First-principles data

[PBE] AlBAs2 (P-4m2, no. 115): mean linear thermal expansion coefficient at 300 K = 5.539 10⁻⁶/K, mean Grüneisen parameter at 300 K = 0.798, heat capacity at constant pressure at 300 K = 82.60 J/(mol K), entropy at 298.15 K = 90.80 J/(mol K)
[PET-OMAD-S (machine-learned potential)] GaBAs2 (P-4m2): mean linear thermal expansion coefficient at 300 K = 5.877 10⁻⁶/K, mean Grüneisen parameter at 300 K = 0.830, heat capacity at constant pressure at 300 K = 84.72 J/(mol K), entropy at 298.15 K = 101.20 J/(mol K)
[PET-OMAD-S (machine-learned potential)] zincblende GaN (F-43m, no. 216): mean linear thermal expansion coefficient at 300 K = 4.117 10⁻⁶/K, mean Grüneisen parameter at 300 K = 0.850, heat capacity at constant pressure at 300 K = 35.92 J/(mol K), entropy at 298.15 K = 33.50 J/(mol K); vs expt.: GaN (P63mc): heat capacity 35.4 J/(mol K) (single crystal, 298 K, DSC), standard entropy 36.5 J/(mol K) (powder, 298 K, heat-capacity calorimetry); GaN (hexagonal, P63mc): linear thermal expansion coefficient 5.59 10⁻⁶/K
[PBEsol] SrGa4 (Fmmm): mean linear thermal expansion coefficient at 300 K = 18.73 10⁻⁶/K, mean Grüneisen parameter at 300 K = 1.635, heat capacity at constant pressure at 300 K = 124.40 J/(mol K), entropy at 298.15 K = 196.50 J/(mol K)
[PBEsol] KI (Fm-3m, no. 225): mean linear thermal expansion coefficient at 300 K = 40.77 10⁻⁶/K, mean Grüneisen parameter at 300 K = 1.575, heat capacity at constant pressure at 300 K = 52.12 J/(mol K), entropy at 298.15 K = 106.78 J/(mol K); vs expt.: linear thermal expansion coefficient 43 10⁻⁶/K (rock-salt), Grüneisen parameter 1.63 (298.15 K, thermodynamic), heat capacity 52.93 J/(mol K) (298 K), standard entropy 106.3 J/(mol K) (298.15 K, evaluated compilation)
[PET-OMAD-S (machine-learned potential)] Ta (Im-3m, no. 229): mean linear thermal expansion coefficient at 300 K = 7.744 10⁻⁶/K, mean Grüneisen parameter at 300 K = 1.801, heat capacity at constant pressure at 300 K = 24.64 J/(mol K), entropy at 298.15 K = 43.13 J/(mol K); vs expt.: linear thermal expansion coefficient 6.5 10⁻⁶/K (300 K, experiment column), Grüneisen parameter 1.69, heat capacity 25.4 J/(mol K) (298 K), standard entropy 41.5 J/(mol K) (298 K)
[PBEsol] Pt3Al (I4/mcm): mean linear thermal expansion coefficient at 300 K = 8.826 10⁻⁶/K, mean Grüneisen parameter at 300 K = 2.425, heat capacity at constant pressure at 300 K = 97.64 J/(mol K), entropy at 298.15 K = 145.24 J/(mol K)
[PET-OMAD-S (machine-learned potential)] B1 TaC: mean linear thermal expansion coefficient at 300 K = 6.009 10⁻⁶/K, mean Grüneisen parameter at 300 K = 1.992, heat capacity at constant pressure at 300 K = 37.04 J/(mol K), entropy at 298.15 K = 46.48 J/(mol K); vs expt.: linear thermal expansion coefficient 6.3 10⁻⁶/K (mean), heat capacity 8.76 cal/(mol K) (298.15 K, low-temperature calorimetry), standard entropy 10.1 cal/(mol K) (298 K)
[PET-OMAD-S (machine-learned potential)] HfTi3Ni4Sn4 (P-43m, no. 215): mean linear thermal expansion coefficient at 300 K = 9.199 10⁻⁶/K, mean Grüneisen parameter at 300 K = 1.594, heat capacity at constant pressure at 300 K = 282.4 J/(mol K), entropy at 298.15 K = 365.6 J/(mol K)
[PET-OMAD-S (machine-learned potential)] Na3LiTe2 (Pn-3m, no. 224): mean linear thermal expansion coefficient at 300 K = 45.94 10⁻⁶/K, mean Grüneisen parameter at 300 K = 2.128, heat capacity at constant pressure at 300 K = 156.78 J/(mol K), entropy at 298.15 K = 244.92 J/(mol K)
[PBEsol] Sr3Ga3Si2GeH3 (R3): mean linear thermal expansion coefficient at 300 K = 13.76 10⁻⁶/K, mean Grüneisen parameter at 300 K = 1.197, heat capacity at constant pressure at 300 K = 230.6 J/(mol K), entropy at 298.15 K = 316.8 J/(mol K)
[PBE] Al4SbP3 (P-43m, no. 215): mean linear thermal expansion coefficient at 300 K = 4.173 10⁻⁶/K, mean Grüneisen parameter at 300 K = 0.578, heat capacity at constant pressure at 300 K = 172.00 J/(mol K), entropy at 298.15 K = 195.28 J/(mol K)
[PBEsol] Cd4Te3S (Cm, no. 8): mean linear thermal expansion coefficient at 300 K = 3.627 10⁻⁶/K, mean Grüneisen parameter at 300 K = 0.383, heat capacity at constant pressure at 300 K = 193.20 J/(mol K), entropy at 298.15 K = 363.44 J/(mol K)
[PET-OMAD-S (machine-learned potential)] Li4ZnCd3As4 (P-43m): mean linear thermal expansion coefficient at 300 K = 15.68 10⁻⁶/K, mean Grüneisen parameter at 300 K = 1.226, heat capacity at constant pressure at 300 K = 283.2 J/(mol K), entropy at 298.15 K = 405.0 J/(mol K)
[PBEsol] Ga4SbP3 (P-43m, no. 215): mean linear thermal expansion coefficient at 300 K = 5.642 10⁻⁶/K, mean Grüneisen parameter at 300 K = 0.736, heat capacity at constant pressure at 300 K = 180.48 J/(mol K), entropy at 298.15 K = 236.72 J/(mol K)
[PBEsol] hexagonal HfB2: mean linear thermal expansion coefficient at 300 K = 4.681 10⁻⁶/K, mean Grüneisen parameter at 300 K = 1.365, heat capacity at constant pressure at 300 K = 48.30 J/(mol K), entropy at 298.15 K = 41.31 J/(mol K); vs expt.: linear thermal expansion coefficient 5.73 10⁻⁶/K (293 to 1373 K), heat capacity 49.45 J/(mol K) (AlB2 type), standard entropy 10.2 cal/(mol K) (298 K)